Computed values

| Compound | Space group | Case | Functional | Remark | Result | observed |
|---|---|---|---|---|---|---|
| wurtz-stannite Ag2CdSiS4 | - | Si vacancy (V_Si), in the growth that favours it most | r2SCAN with HSE06 band edges | further charges may be stable | formation energy with Fermi level at valence band top (charge +2) 0.92 eV; formation energy with Fermi level at valence band top (charge +1) 1.53 eV; formation energy with Fermi level at valence band top (charge 0) 2.43 eV; formation energy with Fermi level at valence band top (charge -1) 3.25 eV; formation energy with Fermi level at valence band top (charge -2) 4.50 eV; formation energy with Fermi level at valence band top (charge -3) 6.18 eV | - |
| Ti(11-20)/1L antimonene junction | - | - | r2SCAN+rVV10 | the sheet didn't stay whole | unrelaxed work of separation 4.12 J/m²; spacing 1.46 Å; work function of the contact 3.30 eV; change of vacuum level on adding the sheet 1.02 eV | - |
| MgCu2-type YNi2 | - | - | SevenNet-l3i5 (machine-learned potential) | - | volume 15.4 Å³ per atom | volume = 15.04 Å³/atom (diffraction) |
| Ta3Cr2Ru | P4/mmm | - | DFT (r2SCAN) | - | quadrupole coupling size (Ru) 37.0 MHz; highest NQR line (Ru) 11.1 MHz | - |
| amorphous silicon zinc oxide (Si0.66Zn0.34O1.66) | - | - | r2SCAN+rVV10 | a learned potential made the glass; this method failed its lab check; its conductivities tend to be low | Allen-Feldman thermal conductivity (600 K) 0.860 W/(m K) | - |
| TbCu4In | F-43m | electrons | hybrid DFT (HSE06) | - | Seebeck coefficient at 600 K (doping 1e+18 per cm³) 18 μV/K; Seebeck coefficient at 600 K (doping 1e+19 per cm³) 10 μV/K; Seebeck coefficient at 600 K (doping 1e+20 per cm³) -46 μV/K | - |
| Y8PtAs3Te4 | R-3m | - | r2SCAN+rVV10 | - | states at the Fermi level per eV per atom of its element (Y 4d) 0.62; states at the Fermi level per eV per atom of its element (Pt 5d) 0.12; states at the Fermi level per eV per atom of its element (As 4s) 0.003; states at the Fermi level per eV per atom of its element (As 4p) 0.068; states at the Fermi level per eV per atom of its element (Te 5s) 0.004; states at the Fermi level per eV per atom of its element (Te 5p) 0.070 | - |
| orthorhombic CaMgTi4O10 | Amm2 | +0.5% uniaxial strain along [001] | DFT (r2SCAN) | - | volume 13.9 Å³ per atom | - |